Simulation summary

At the DFT (r2SCAN) level, a neutral O vacancy in K3CoN6O12 (Fm-3) (44-atom cell) shows an average displacement of first-nearest-neighbor atoms away from the defect site of -0.031 Å and a maximum host-atom displacement Δr_max of 0.113 Å. At the r²SCAN+U level, Ti2NaO4 (Pnma) shows a luminous transmittance T_lum for a 10 nm thin film of 92 %, a bandwidth of hyperbolic dispersion of 0.73 eV and an absorptive part ε_2 of the interband dielectric function averaged from 800 to 2500 nm of 0.86. At the r²SCAN+rVV10 level, SnSrBaSe4(010) (Ama2) (half a layer of Ba termination above Se, from the bulk band edges) shows a surface EA of 2.18 eV. According to r²SCAN with spin–orbit coupling, Mn5Rh (Cmmm) has a μ_orb of Rh (spins ∥ a) of 0.015 Bohr magnetons. According to hybrid DFT (HSE06), Lu4Li3Na3O9 (P2/m) has a formation energy from the elements of -2.73 eV/atom. At the hybrid DFT (HSE06) level, C5H5N3OS (P2_1/c) shows a theoretical direct gap E_g^dir of 4.20 eV and a theoretical band-gap energy (incl. SOC) of 4.20 eV. According to DFT (r2SCAN), RuV5Si2 (P-4m2) has a superconducting critical temperature T_c at μ* = 0.10 of 1.7 K and a superconducting critical temperature T_c at μ* = 0.16 of 0.26 K. According to DFT (r2SCAN), Mn2Ba3S7 (I4/mmm) has a Mn magnetic moment of 3.46 Bohr magnetons. At the r²SCAN, from the optical spectrum level, Zr7Al2ZnN11 (Cm) (wavelength: 555, thickness: 200) shows a Drude plasma frequency of 2.85 eV. At the DFT (r2SCAN) level, NbTaCr2C4 (Imma) (Imma-ordered, unlike-pair fraction 46%) shows a formation energy from the elements of -0.32 eV/atom. At the DFT (PBEsol) level, IrKS2 (R-3m) shows an ε(0) of 11.1. According to DFT (r2SCAN), Pa3Sr5O12 (P-62m) has an avg. Bader charge (Sr) of 1.60 e, an avg. Bader charge (Pa) of 2.77 e and an avg. Bader charge (O) of -1.36 e. According to r²SCAN+U, CeBr2Cl (P2_1/m) has a DOS effective mass m_d* of the conduction band of 33 m0, an effective density of states in the conduction band at room temperature of 4.7e+21 cm⁻³, an energy separation to the next conduction band of the same spin of 0.00 eV, an energy of the opposite-spin conduction band minimum above the CBM of 0.89 eV, an effective mass of a hole (m*_h) of 33 m0 and a hole DOS effective mass of 18 m0. At the DFT (r2SCAN) level, Ru2CuZn9 (P4/mmm) shows a modulus of the copper nuclear quadrupole coupling e²Qq/h of 1.84 MHz and a highest nuclear quadrupole resonance frequency of copper of 0.920 MHz. At the DFT (r2SCAN) level, Ni2La3Si2 (Immm) shows a ρλ along the worst axis of 43.8 ×10⁻¹⁶ Ω m². As measured, TaNO (C2/m) has a volume of 13.51 Å³/atom (diffraction). According to DFT (r2SCAN), gamma-TaNO has a cell volume per atom of 13.4 Å³ per atom. According to r²SCAN+rVV10, InZn2AgTe4(110) (I-42m) has a surface energy γ of 0.41 J/m2. According to r²SCAN+rVV10, C14H26Cl4Hg2N2O4P2S2 (P-1) has a first-neighbor distance r(N–H) of 1.02 Å, a first-neighbor distance r(H–C) of 1.08 Å, a nearest-neighbour spacing d(C–C) of 1.39 Å, a first-neighbor distance r(C–O) of 1.47 Å, a first-neighbor distance r(P–O) of 1.57 Å and a first-neighbor distance r(P–S) of 1.99 Å. According to PET-OMAD-S (machine-learned potential), Sc2PBi (P6_3/mmc) has a lowest zone-centre optic mode frequency (negative when imaginary) of 53.39 cm-1. At the DFT (r2SCAN) level, wurtzite-stannite copper zinc germanium sulfide shows a highest thickness-shear piezoelectric coupling K² of 0.3 %, a maximum effective transverse piezoelectric coefficient e_31,f of 0.17 C m⁻² and a maximum piezoelectric energy-harvesting figure of merit (FOM) of 0.3 GPa. According to HSE06 with spin–orbit coupling, CB electrons in α-silver antimony sulfide (C2/c) has a peak thermoelectric power factor per relaxation time at room temperature of 8.3 ×10¹⁰ W/(m K² s), a peak thermoelectric power factor per relaxation time at 600 K of 17 ×10¹⁰ W/(m K² s) and a peak thermoelectric power factor per relaxation time at 900 K of 23 ×10¹⁰ W/(m K² s). According to DFT (PBEsol), a slab model of the (0001) surface of CuAg3 (thickness of about 9 Å, with substitution of the outermost Ag by Zn) has a density of states N(E) averaged over approximately E_F ± 0.2 eV of 0.382 states/eV per atom. According to DFT (r2SCAN), SnTl3Ba2 (P3m1) has a crystal density of 7.67 g/cm³, a ΔE vs. competing phases of 31 meV atom⁻¹, a cohesive energy of the solid of 2.80 eV/atom and a D(E_F) of 0.60 per eV per atom. At the r²SCAN with spin–orbit coupling level, C19H16FeOS (P1) shows an electronic band gap at the r2SCAN+SOC level of 2.71 eV.